First-principles data

At the r²SCAN+rVV10 level, amorphous Al-Si-Na-O (cation ratio Al:Si:Na = 55:29:16) (remark: a learned potential made the glass) shows a Cahill-Pohl minimum thermal conductivity at 300 K of 1.2 W/m-K, a Cahill-Pohl minimum thermal conductivity at high temperature of 1.4 W/m-K, a longitudinal sound speed c$_{L}$ of 6.60 km s⁻¹ and a shear-wave velocity V$_{S}$ of 3.73 km s⁻¹.
At the r²SCAN level, NaTl$_{2}$InBr$_{4}$ [P2/m] (remark: doubtful) shows a directional harmonic mean hole mass ⟨1/m$_{h}$*⟩⁻¹ of 0.339 m_0.
According to r²SCAN+rVV10, (NO)(BF$_{4}$) [P2$_{1}$2$_{1}$2$_{1}$] has a volume of 11.2 Å³ per atom.
At the r²SCAN level, Ti$_{5}$Si$_{2}$Te [I4/mcm] shows an intraband plasma frequency of 2.54 eV, a v$_{F}$,rms of 2.36 ×10⁵ m/s, a ρλ of 19.6 ×10⁻¹⁶ Ω m², a ħω_p,min of 2.41 eV, a highest plasma frequency ω$_{p}$ in any direction of 2.79 eV and a resistivity scaling figure of merit ρλ for the best axis of 16.1 ×10⁻¹⁶ Ω m².
At the PBE0 level, a vacancy of Al next to interstitial H in rhombohedral LaAlO3 [R-3c] (remark: the host may rearrange around v_Al–H_i(+1); a level of v_Al–H_i may be missing) shows a binding energy E$_{b}$ for (V$_\text{Al}$–H$_\text{i}$)[1+] from V$_\text{Al}$[0] + H$_\text{i}$[1+] (isolated defects minus complex) of 1.86 eV.
At the GGA-PBEsol level, AlPt$_{5}$P [P4/mmm] (remark: without LO-TO splitting) shows a highest phonon wavenumber at q = 0 (without LO–TO splitting) of 363 cm-1.
According to time-dependent r²SCAN, Fe$_{2}$VAl [Fm$\bar{3}$m] has a main peak position of the TDDFT energy-loss function of 22.9 eV.
At the r²SCAN+rVV10 level, ordered Sr$_{0.5}$Ca$_{0.5}$Se [R$\bar{3}$m] shows an energy separation ΔE to the next valence band of 0.00 eV.
According to r²SCAN+U, Mn7Fe16O32 [P-1] has a stabilisation of the most favourable collinear or non-collinear magnetic structure with respect to FM of 200 meV per magnetic atom.
According to r²SCAN, Hf$_{3}$Zr$_{3}$CoAs$_{2}$ [P$\bar{6}$2m] (remark: metallic, and in good metals electrons carry most of the heat) has a B/G of 1.64, a compressional wave velocity of 5.04 km s⁻¹, a transverse elastic wave velocity v$_{t}$ of 2.92 km s⁻¹, a mean sound velocity v$_{m}$ of 3.24 km s⁻¹, a Debye temperature of 362 K and an amorphous limit of the lattice thermal conductivity of 0.85 W/m-K.
At the r²SCAN+U level, LaFePoO6 [P-31c] shows a Bader volume averaged over La sites of 19.5 Å³, a Bader volume averaged over Fe sites of 7.6 Å³, a Bader volume averaged over Po sites of 11.7 Å³ and a Bader volume averaged over O sites of 15.0 Å³.
Experimentally, unstrained C6H2Cl2O4 (P21/c) has a volume of 12.31 Å³/atom (100 K, diffraction). According to r²SCAN+D3(BJ), C$_{6}$H$_{2}$Cl$_{2}$O$_{4}$ [P2$_{1}$/c] (-2% (001) biaxial strain) has a volume of 12.0 Å³ per atom.
At the r²SCAN level, La$_{5}$Pd$_{5}$Cu$_{2}$ [C2/m] shows a volume of 23.5 Å³ per atom.
At the r²SCAN+rVV10 level, F$\bar{4}$3m InP (110) on top of I$\bar{4}$2d CdGeAs$_{2}$ (110) shows a work of interfacial separation of 1.50 J/m^2, a closest atomic contact across the interface of 2.36 Å and an interfacial dipole of 0.000422 eV.
According to r²SCAN+rVV10, amorphous Hf-Si-La-Ti-O (cation ratio Hf:Si:La:Ti = 52:28:14:6) (remark: a learned potential made the glass; this method failed its lab check; its conductivities tend to be low) has an Allen–Feldman thermal conductivity κ$_{AF}$ at 300 K of 0.685 W/m-K and a D$_{th}$ at 300 K of 0.298 mm²/s.
According to r²SCAN, Hf$_{3}$Ti$_{3}$Sn [P6$_{3}$/m] has a 5d-projected local density of states at the Fermi level per eV per hafnium atom of 0.69, a 3d-projected local density of states at the Fermi level per eV per titanium atom of 0.97, a 5s-projected local density of states at the Fermi level per eV per tin atom of 0.009 and a 5p-projected local density of states at the Fermi level per eV per tin atom of 0.083.